* ThCuAsSe (P21/c): HSEsol cell volume per atom 21 Å³ per atom
* ZnCrP2O7 (P21/c): r²SCAN+U cell volume per atom 12 Å³ per atom
* C18H18O5 (C2): r²SCAN+rVV10 cell volume per atom 9 Å³ per atom [measured: volume 9.27 Å³/atom (298 K, diffraction)]
* cubic spinel ZnIn2O4: DFT (r2SCAN) cell volume per atom 13 Å³ per atom
* ScCoAl5 (P4/mmm): AM05 cell volume per atom 16 Å³ per atom
* V (Im-3m), (111) in-plane biaxial strain of +2%: AM05 cell volume per atom 13 Å³ per atom [measured: unstrained V (Im-3m): volume 13.94 Å³/atom (diffraction)]
* Sr2Pd3Sb2 (P21/c): r²SCAN+rVV10 cell volume per atom 25 Å³ per atom
* NaLiCaBr4 (Cm): PBEsol+D3(BJ) cell volume per atom 26 Å³ per atom
* Rh2Cu3 (R-3m), (0001) in-plane biaxial strain of +1.5%: PET-MAD-S 1.6 (machine-learned potential) cell volume per atom 13 Å³ per atom
* CdMoF6 (R-3): r²SCAN+U cell volume per atom 15 Å³ per atom
* Sr2Pd4As3 (I-4m2), pressure: 4 GPa: SevenNet-l3i5 (machine-learned potential) cell volume per atom 21 Å³ per atom
* GeSeS (Pmmn): r²SCAN+rVV10 cell volume per atom 24 Å³ per atom
* Mg7PtV16O48 (P-1): DFT (r2SCAN) cell volume per atom 11 Å³ per atom
* CsAg2Br3 (Immm): SevenNet-0+D3(BJ) (machine-learned potential) cell volume per atom 32 Å³ per atom
* RhTaO4 (Pca21): HSEsol cell volume per atom 11 Å³ per atom
* TiMo2Al2 (P4/mbm), (110) in-plane biaxial strain of -1.2%: DFT (r2SCAN) cell volume per atom 15 Å³ per atom
* In2BiTe (P4/mmm): DFT-PBEsol cell volume per atom 29 Å³ per atom
* C4H9N (P21/c): r²SCAN+rVV10 cell volume per atom 7 Å³ per atom [measured: volume 8.26 Å³/atom (205 K, diffraction)]
* NaCuTe (P4/nmm): r²SCAN+rVV10 cell volume per atom 22 Å³ per atom [measured: volume 22.73 Å³/atom (diffraction)]
* Ti4InC2As (P-6m2): hybrid DFT (HSE06) cell volume per atom 14 Å³ per atom
* K2TlCdBr6 (P21/c): r²SCAN+rVV10 cell volume per atom 32 Å³ per atom
* SrCu4Ag (Cmmm): DFT (r2SCAN) cell volume per atom 17 Å³ per atom
* CoPtFe6 (P-6m2): EAM (force field) (remark: not the ground state) cell volume per atom 12 Å³ per atom
* CsTlRuF6 (F-43m): DFT-PBEsol cell volume per atom 19 Å³ per atom
* TiPtCu2 (P4/mmm): DFT-PBEsol cell volume per atom 13 Å³ per atom
* Cu2HgSiS4 (Pmn21): r²SCAN+rVV10 cell volume per atom 19 Å³ per atom
* HfPt2Cu (I4/mmm): TM cell volume per atom 15 Å³ per atom
* Rb3GdF6 (C2): DFT (r2SCAN) cell volume per atom 21 Å³ per atom
* KV3O8 (P21/m): DFT (r2SCAN) cell volume per atom 13 Å³ per atom
* YPdGa5 (P4/mmm): DFT (r2SCAN) cell volume per atom 18 Å³ per atom
* C4H2N2Te4 (P21/c), pressure: 4.5 GPa: r²SCAN+rVV10 (remark: doubtful: it relaxed to a cell whose proportions differ from the given one's by over 8%) cell volume per atom 15 Å³ per atom
* ScGe (I41/amd): DFT (r2SCAN) cell volume per atom 19 Å³ per atom